DFT results

Task: estimate the r2SCAN result for In9GaBi2 (#123).
Answer: optical reflectivity R at 450 nm 83 %, optical reflectivity R at 550 nm 82 %, optical reflectivity R at 633 nm 83 % and optical reflectivity R at 650 nm 84 %

Task: estimate the r2SCAN-L result for Cs2Li2Cd2Te3Se (C2).
Answer: E_form -1.07 eV atom⁻¹

Q: What does r2SCAN give for Na2MgZrS4 (#10)?
A: The shortest Zr–S distance is 2.56 Å, the shortest Mg–S distance is 2.61 Å and the shortest Na–S distance is 2.81 Å.

Q: What does r2SCAN+U give for brownmillerite Ca2MnGaO5 (#62)?
A: The calculated total gap width in the non-metallic spin channel is 3.78 eV.

Q: What does HSE06 give for Zr3C2 (P-3m1) (+0.75% biaxial strain in the (11-20) plane)?
A: The D(E) averaged from about 0.2 eV below to about 0.2 eV above E_F is 0.425 states/eV per atom, the strain energy E_s is 1.700 meV atom⁻¹ and the mean biaxial stress (tension positive) is 2.288 GPa.

Q: What does r2SCAN give for Mn2CoSb (#44)?
A: The stiffness matrix element C11 is 158 GPa, the stiffness matrix element C12 is 71.4 GPa, the stiffness matrix element C13 is 68.2 GPa, the stiffness matrix element C22 is 151 GPa, the stiffness matrix element C23 is 41.6 GPa and the stiffness matrix element C33 is 90.4 GPa.

Q: What does HSE06 with spin–orbit coupling give for Cu2WTe4 (#121)?
A: The undoped electrical conductivity over relaxation time at 600 K is 0.00062 ×10¹⁸ per Ω m s and the undoped electrical conductivity over relaxation time at 900 K is 0.027 ×10¹⁸ per Ω m s.

Task: estimate the r2SCAN result for CaZnSi3O8 (#2).
Answer: modulus of rigidity (G) 42.0 GPa, E 108 GPa, transverse contraction ratio 0.29, density 3.13 g/cm3, hydrostatic bulk modulus 80.5 GPa and A^U 0.78

Task: estimate the r2SCAN with spin–orbit coupling result for holes in HoAgPb (P63mc) (remark: The undoped crystal's own electrons and holes change the coefficient by 10 μV/K or more up to 10²⁰ per cm³ at 300 K, up to 10²¹ at 600 K and up to 10²¹ at 900 K, and the second set's often at heavier doping and lower temperature too. Those values, of which some even have their sign reversed, hang on the overlap, and on giving electrons and holes the same relaxation time. r2SCAN can close a real gap).
Answer: thermoelectric power at 900 K and a carrier density of 1e+18 cm⁻³ -34 μV/K, thermoelectric power at 900 K and a carrier density of 1e+19 cm⁻³ -33 μV/K, thermoelectric power at 900 K and a carrier density of 1e+20 cm⁻³ -31 μV/K and thermoelectric power at 900 K and a carrier density of 1e+21 cm⁻³ 19 μV/K

Task: estimate the HSE06 with spin–orbit coupling result for negative charge carriers (e⁻) in δ-strontium metasilicate.
Answer: (S²σ/τ)_max at T = 300 K 2.9 ×10¹⁰ W/(m K² s), (S²σ/τ)_max at T = 600 K 7.9 ×10¹⁰ W/(m K² s) and (S²σ/τ)_max at T = 900 K 14 ×10¹⁰ W/(m K² s)

Task: estimate the r2SCAN+rVV10 result for RbKNa2I4 (P2/m).
Answer: electron m* at 2° relative to the a–b plane normal 0.31 m0 and effective electron mass m*_e (⊥ to that direction) 0.32 m0

Task: estimate the r2SCAN with HSE06 band edges result for the crystalline Zr3TiN4–a-Al2O3 interface, with 2 O/nm² at the interface (remark: a learned potential made the glass; doubtful).
Answer: Schottky barrier height for holes 4.34 eV

Task: estimate the r2SCAN result for Na3Ce2ScS6 (C2/m).
Answer: Ce 5d orbital occupancy per atom 1.7, Ce 4f orbital occupancy per atom 1.2, centroid of the occupied Ce 4f PDOS (E_VBM = 0) -0.37 eV, Sc 3d orbital occupancy per atom 1.5, S 3p orbital occupancy per atom 4.9 and centroid of the occupied S 3p PDOS (E_VBM = 0) -3.33 eV

Task: estimate the r2SCAN result for SnGe5Si2 (#35) (+4.5% (001) biaxial strain).
Answer: softest optical mode frequency at q = 0 (negative if unstable) 77.78 cm⁻¹

Q: What does r2SCAN give for Ba2PuTaO6 (#12)?
A: The formation energy relative to the convex hull is 0.0 meV atom⁻¹, the atomization energy per atom is 6.56 eV atom⁻¹, the density is 8.40 g/cm3 and the SOC-corrected formation energy is -3.315 eV atom⁻¹.

Q: What does HSE06+BSE give for β-krypton(II) fluoride?
A: The E_b (lowest direct exciton) is 4.533 eV and the E_X (lowest bright state) is 4.258 eV.

Task: estimate the HSE06 result for C16H15BrCl3NO2 (#2).
Answer: calculated band gap 2.86 eV

Q: What does B3LYP give for FrFeF6 (#166)?
A: The calculated band gap is 4.15 eV.

Q: What does HISS give for ZnRh3 (#139)?
A: The volume per atom is 13.4 A^3/atom.

Q: What does r2SCAN give for YAu2Ga3 (#12)?
A: The Y 4d PDOS at E_F (states/eV/Y atom) is 0.62, the Au 5d PDOS at E_F (states/eV/Au atom) is 0.082, the Ga 4s PDOS at E_F (states/eV/Ga atom) is 0.055 and the Ga 4p PDOS at E_F (states/eV/Ga atom) is 0.30.

Task: estimate the r2SCAN+rVV10 with HSE06 band edges result for the hydrogen interstitial (H_{i}) in MgGa2SnAs4 (#121) (optimal growth conditions for forming the defect).
Answer: formation energy with the Fermi level at midgap 1.67 eV

Task: estimate the G0W0+BSE result for α-CF4 (C2/c) (+1.5% biaxial strain in the (001) plane, other dimensions held).
Answer: E_b (lowest direct exciton) 3.640 eV, E_X (lowest bright state) 12.00 eV and n_BSE(589 nm) 1.289

Task: estimate the PBEsol result for LaCr2Si2C (#123).
Answer: density 6.09 g/cm3, energy above the convex hull of competing phases -12 meV atom⁻¹ and Fermi-level density of states 0.63 per eV per atom

Task: estimate the r2SCAN result for Gd2OS2 (#14).
Answer: net magnetization 0.00 Bohr magnetons per atom

Task: estimate the r2SCAN result for TiCo2Cu (#225).
Answer: Bader partial charge averaged over Ti sites 1.35 e, Bader partial charge averaged over Co sites -0.50 e and Bader partial charge averaged over Cu sites -0.34 e

Q: What does r2SCAN+rVV10 give for BiPd2Te2 (P63/mmc)?
A: The Pd quadrupolar coupling magnitude is 11.5 MHz, the highest Pd NQR frequency is 3.44 MHz, the principal EFG component V_zz at the Te site is 4.77 ×10²¹ V/m² and the tellurium electric field gradient (EFG) asymmetry parameter is 0.00.

Task: estimate the r2SCAN result for rutile CrO2 (P42/mnm).
Answer: bulk modulus B 255 GPa
Measurements on CrO2 (P42/mnm) find a bulk modulus of 235 GPa (powder, high-pressure X-ray diffraction).

Q: What does PBE0 give for aluminum-site silicon complexed with an aluminum vacancy defect (SiAl–VAl) in θ-aluminum(III) oxide (remark: v_Al(-3) may not be converged)?
A: The pairing energy (isolated defects minus complex) for Si_{Al}• + Vac_{Al}′′′ -> (Si_{Al}–Vac_{Al})′′ is 1.48 eV.

Q: What does HSE06 with spin–orbit coupling give for hole carriers in Bi2Cu2O2TeSe (#99)?
A: The (S²σ/τ)_max at T = 300 K is 33 ×10¹⁰ W/(m K² s), the (S²σ/τ)_max at T = 600 K is 58 ×10¹⁰ W/(m K² s) and the (S²σ/τ)_max at T = 900 K is 72 ×10¹⁰ W/(m K² s).

Task: estimate the r2SCAN result for BaMgInGa2 (#119).
Answer: volume-normalized absorption cross section of a small nanosphere in water (400–700 nm) 13 μm²/μm³ and volume-normalized absorption cross section of a small nanosphere in water (700–1350 nm) 5.6 μm²/μm³

Q: What does r2SCAN+rVV10 give for BaSrAg4Si2S8 (P222)?
A: The net magnetization is 0.00 Bohr magnetons per atom.

Q: What does r2SCAN with HSE06 band edges give for the hydrogen interstitial (H_{i}) in BaSn2O3 (#15) (optimal growth conditions for forming the defect)?
A: The formation energy in the 0 charge state with the Fermi level at the valence band maximum is 1.78 eV and the formation energy in the -1 charge state with the Fermi level at the valence band maximum is 2.62 eV.